## LuO(OH) (space group Pnma)
HSE results
theoretical band gap: 6.1 eV

## monoclinic Hf3Pd2Si4 (space group C2/m)
HSE results
theoretical band gap: 0.0 eV

## monoclinic CmB3O6 (space group C2/c)
HSE results
theoretical band gap: 6.9 eV

## CaTa2O6 (space group Pm-3)
r2SCANh results
theoretical band gap: 3.8 eV
expt.: CaTa2O6 (phase not stated): band gap 4.0 eV

## Y3N2 (space group R-3m), (11-20) surface, 6.9 Å film
GGA-PBEsol results
theoretical band gap: 0.0 eV

## triclinic F5MgMn (space group P-1)
HSE results
theoretical band gap: 3.7 eV

## Bi2In2Sb2Te9 (space group C2/m), sheet, 1 layer
HSE06+D3(BJ) results
theoretical band gap: 0.7 eV

## rhombohedral Al2La2S (space group R-3m), fixed La2Al2Se cell
r²SCAN results
theoretical band gap: 0.0 eV

## monoclinic AuBi2Cs (space group P2/m)
HSE results
theoretical band gap: 0.0 eV

## Ba3Y2O6 (space group Pbam)
HSE results
theoretical band gap: 4.0 eV

## monoclinic Li2O3Pt (space group C2/m)
GW (G0W0@r2SCAN) results
theoretical band gap: 3.9 eV
expt.: band gap 2.3 eV (UV-visible reflectance)

## CeThN2 (space group R-3m)
r²SCAN results
theoretical band gap: 0.0 eV